Values from experiment

P2Pd3S8 (P-3m1, 13 atoms per cell, diffraction) by measurement -> volume of the unit cell 293 Å³
C5H11O2NS (P21, Z = 4, diffraction) by measurement -> volume of the unit cell 722 Å³
Cr3P (tetragonal, I-4, Z = 8) by measurement -> volume of the unit cell 380 Å³
Ni3Fe (Pm-3m, 4 atoms per cell, 295 K) by measurement -> volume of the unit cell 45 Å³
GdMn6Sn6 (P6/mmm, Z = 1) by measurement -> volume of the unit cell 240 Å³
TmSb (Fm-3m, 8 atoms per cell) by measurement -> volume of the unit cell 226 Å³
ZnCr2Se4 (spinel, Fd-3m, Z = 8) by measurement -> volume of the unit cell 1140 Å³
Cs3Sb (Fm-3m, 16 atoms per cell, powder, X-ray diffraction) by measurement -> volume of the unit cell 774 Å³
Rh2MnSn (L2_1 Heusler, Fm-3m, 16 atoms per cell, 293 K) by measurement -> volume of the unit cell 243 Å³
CrSe (NiAs type, P63/mmc, Z = 2) by measurement -> volume of the unit cell 71 Å³
Nb (bcc, Im-3m, 2 atoms per cell) by measurement -> volume of the unit cell 36 Å³
Mn(BiTe2)2 (R-3m, hexagonal axes, Z = 3, single crystal, single-crystal X-ray diffraction) by measurement -> volume of the unit cell 664 Å³